{"formula": "TaRhNi2", "sg": "Amm2", "case": "neutral C interstitial, 32-atom cell, from the pure elements", "xc": "HSE06 hybrid DFT", "remark": "doubtful: it includes the strain energy of another functional's geometry", "formation enthalpy [eV]": 1.5}
{"formula": "chalcopyrite zinc germanium diarsenide", "case": "germanium-site tin, on 1 of 8 sublattice sites", "xc": "HSE06 hybrid DFT", "calculated largest gap near E_F [eV]": 0.974, "calculated HOMO-LUMO energy gap ΔE_HL [eV]": 0.974, "experiment": "undoped ZnGeAs2 (I-42d): band gap = 1.15 eV"}
{"formula": "Ag3SCl", "sg": "P21", "xc": "r2SCAN meta-GGA", "r2SCAN E_g w/o SOC [eV]": 0.72}
{"formula": "Sr3PtAg3", "sg": "C2/m", "xc": "r2SCAN meta-GGA", "mean Sr Bader volume [Å3]": 21.7, "mean Pt Bader volume [Å3]": 33.0, "mean Ag Bader volume [Å3]": 34.1}
{"formula": "Zr6RuPt", "sg": "I4/mmm", "xc": "r2SCAN meta-GGA", "calculated E_g [eV]": 0.0}
{"formula": "TaAl2", "sg": "Pnma", "xc": "r2SCAN meta-GGA", "free-carrier plasma frequency [eV]": 3.94, "Fermi-surface rms average of v_F [×10⁵ m/s]": 4.86, "bulk resistivity × electron mean free path [×10⁻¹⁶ Ω m²]": 16.4, "smallest intraband plasma frequency [eV]": 3.38, "largest intraband plasma frequency [eV]": 4.33, "best-axis ρλ [×10⁻¹⁶ Ω m²]": 13.7}
{"formula": "Sn3Se2S2", "sg": "C2/m", "xc": "r2SCAN+rVV10", "rigidity modulus [GPa]": 8.9, "E [GPa]": 23.5, "transverse contraction ratio": 0.33, "mass per unit volume [g cm⁻³]": 4.92, "K [GPa]": 20.9, "universal elastic anisotropy index": 8.4}
{"formula": "C14H12N2O3", "sg": "Cc", "xc": "r2SCAN+rVV10", "mean net atomic charge of C from Bader analysis [e]": 0.23, "mean net atomic charge of H from Bader analysis [e]": 0.12, "mean net atomic charge of O from Bader analysis [e]": -1.18, "mean net atomic charge of N from Bader analysis [e]": -0.53}
{"formula": "Er2MgSe4", "sg": "Fd-3m", "case": "Ca on Er's site, in the growth that favours it most", "xc": "r2SCAN+rVV10 with HSE06 band edges", "remark": "further charges may be stable", "defect formation energy at mid-gap [eV]": 0.51}
{"formula": "manganese metastannate", "sg": "R-3c", "xc": "r2SCAN+U", "Mn-projected spin moment magnitude from a calculation with spin-orbit coupling [Bohr magnetons]": 4.10}
{"formula": "monoclinic SiAs", "sg": "C2/m", "case": "Si vacancy, site 4i at 0.37 0 0.59", "xc": "r2SCAN+rVV10 with HSE06 band edges", "remark": "further charges may be stable", "no-phonon line energy for hole trapping by the defect in charge state -2 [eV]": 0.79, "Franck–Condon shift for hole capture at charge -2 [eV]": 0.31, "avg. phonon energy (h⁺ capture at q = -2) [meV]": 13, "lower bound to the Huang-Rhys S factor for hole capture at a centre in charge state -2": 22.7, "classical barrier for nonradiative hole capture in charge state -2 [eV]": 0.19, "E_em (radiative h⁺ capture, initial charge -2) [eV]": 0.49}
{"formula": "Ta6Fe7", "sg": "R-3m", "xc": "r2SCAN meta-GGA", "largest sphere-integrated spin magnetic moment [Bohr magnetons]": 2.60}
{"formula": "RbBa2Cl5", "sg": "Immm", "xc": "r2SCAN+rVV10", "m_e* [m0]": 0.79}
{"formula": "Sr2RuAgN", "sg": "P4/mmm", "xc": "r2SCAN meta-GGA", "mean density of states in a window of roughly ±0.2 eV centred on E_F [states/eV per atom]": 0.372, "intraband plasma frequency ω_p (isotropic average) [eV]": 4.407, "basal-plane Drude plasma energy ħω_p [eV]": 2.318, "Drude plasma energy ħω_p along the c axis [eV]": 6.892, "direction-averaged ρλ [10⁻¹⁶ Ω m²]": 17.45, "basal-plane ρλ [10⁻¹⁶ Ω m²]": 53.56}
{"formula": "4H-carborundum", "sg": "P63mc", "case": "carbon-site nickel, Wyckoff position 2a (0, 0, 0.19)", "xc": "HSE06 hybrid DFT", "(+/2+) defect level above the top of the valence band [eV]": 1.65, "(+/2+) defect level below the bottom of the conduction band [eV]": 1.50, "(0/+) defect level above the top of the valence band [eV]": 1.92, "donor ionization energy (0/+) [eV]": 1.22, "acceptor ionization energy (-/0) [eV]": 2.75, "(-/0) defect level below the bottom of the conduction band [eV]": 0.39}
{"formula": "Ca3Ir4Si4", "sg": "I-43m", "xc": "PBEsol+SOC", "superconducting T_c for a Coulomb pseudopotential of 0.10 [K]": 3.8, "superconducting T_c for a Coulomb pseudopotential of 0.16 [K]": 1.5}
{"formula": "Y2CoGeO6", "sg": "P21/c", "xc": "HSE06 hybrid DFT", "calculated E_g [eV]": 4.4}
{"formula": "MgNi2AsO6", "sg": "P1", "xc": "r2SCAN+U", "energy above the convex hull [meV/atom]": 47, "mass per unit volume [g cm⁻³]": 5.42}
{"formula": "YSc3Cu4", "sg": "P4/mmm", "xc": "r2SCAN meta-GGA", "unscreened Drude plasma energy [eV]": 4.88, "lowest principal unscreened plasma frequency [eV]": 4.61, "lowest plasmon energy [eV]": 12.72, "Q_LSP (−ε′/ε″) at 633 nm": 0.29, "α_s (opaque sample) [%]": 40, "light transmittance τ_v of a 10 nm layer [%]": 48}
{"formula": "K2Na2NbW3O12", "sg": "Pmm2", "xc": "r2SCAN+U", "closest W–O contact distance [Å]": 1.90, "closest Nb–O contact distance [Å]": 1.96, "closest Na–O contact distance [Å]": 2.68, "closest K–O contact distance [Å]": 2.78}
{"formula": "W3MoS8", "sg": "P-6m2", "xc": "r2SCAN+rVV10", "m*_DOS (electrons) [m0]": 1.4, "effective density of states in the conduction band at 300 K [cm^-3]": 4.1e+19, "gap to the next-higher conduction band [eV]": 0.36, "effective hole mass [m0]": 0.82, "effective hole mass for density of states calculations [m0]": 0.73, "N_v at 300 K [cm^-3]": 1.6e+19}
{"formula": "Y2ZnSi2", "sg": "P4/mbm", "xc": "r2SCAN meta-GGA", "per-atom electron population of the occupied Y(4d) states": 2.3, "barycentre of the filled part of the Y 4d band referenced to the Fermi energy [eV]": -2.36, "per-atom electron population of the occupied Zn(3d) states": 9.9, "barycentre of the filled part of the Zn 3d band referenced to the Fermi energy [eV]": -7.42, "per-atom electron population of the occupied Si(3p) states": 3.2, "barycentre of the filled part of the Si 3p band referenced to the Fermi energy [eV]": -2.97}
{"formula": "Os(10-10)/monolayer phosphorene contact", "xc": "r2SCAN+rVV10", "remark": "the sheet didn't stay whole", "ideal work of separation (unrelaxed) [J m⁻²]": 5.13, "equilibrium interlayer distance d_eq [Å]": 1.77, "contact work function [eV]": 5.21, "vacuum level change (sheet-covered minus bare surface) [eV]": -0.461}
{"formula": "ilmenite CoMnO3", "case": "calculated at 600 K", "xc": "r2SCAN+U", "3rd-order/2nd-order force ratio in percent for thermal displacements with classical statistics": 19, "percentage contribution of four-phonon processes to the scattering of heat-carrying phonons": 10, "off-diagonal contribution to lattice thermal conductivity in percent": 5}
{"formula": "LaAuIn5", "sg": "P4/mmm", "xc": "r2SCAN meta-GGA", "mean La Bader volume [Å3]": 23.3, "mean Au Bader volume [Å3]": 26.0, "mean In Bader volume [Å3]": 26.0}
{"formula": "Li23Sr6", "sg": "Fm-3m", "xc": "r2SCAN meta-GGA", "unscreened Drude plasma energy [eV]": 3.87, "lowest plasmon energy [eV]": 5.74, "Q_LSP (−ε′/ε″) at 633 nm": 5.1, "α_s (opaque sample) [%]": 11, "light transmittance τ_v of a 10 nm layer [%]": 71, "mean ε2 over 800–2500 nm (interband only, no Drude term)": 11}
{"formula": "MoRh2Pt2", "sg": "C2/m", "xc": "r2SCAN meta-GGA", "Mo-4d N(E_F) per eV per Mo atom": 0.90, "Rh-4d N(E_F) per eV per Rh atom": 1.22, "Pt-5d N(E_F) per eV per Pt atom": 0.81}
{"formula": "K7CaLu2B15O30", "sg": "R32", "xc": "r2SCAN meta-GGA", "per-atom electron population of the occupied K(3p) states": 6.0, "potassium 3p band centre (filled states only, valence band top at zero) [eV]": -11.46, "per-atom electron population of the occupied Lu(5d) states": 1.2, "lutetium 5d band centre (filled states only, valence band top at zero) [eV]": -2.75, "per-atom electron population of the occupied Lu(4f) states": 14, "lutetium 4f band centre (filled states only, valence band top at zero) [eV]": -1.09}
{"formula": "HfTaFe4", "sg": "F-43m", "case": "(110) surface, ending in half a plane of Fe over HfTaFe2", "xc": "r2SCAN meta-GGA", "surface energy σ [J m⁻²]": 2.8}
{"formula": "Ba3GdTiS6", "sg": "R-3c", "xc": "r2SCAN+rVV10", "spacing between the uppermost valence band and the next one of like spin [eV]": 1.33}
{"formula": "BaSr3Ti2Tc2O12", "sg": "P4/mmm", "xc": "HSE06 hybrid DFT", "calculated min. direct gap [eV]": 2.58}
{"formula": "ScInBiO2", "sg": "I4mm", "case": "biaxial ε_∥ = -1.2%, (001) plane", "xc": "r2SCAN meta-GGA", "min. optical phonon freq. at Γ (imag. as negative) [cm⁻¹]": -25.91}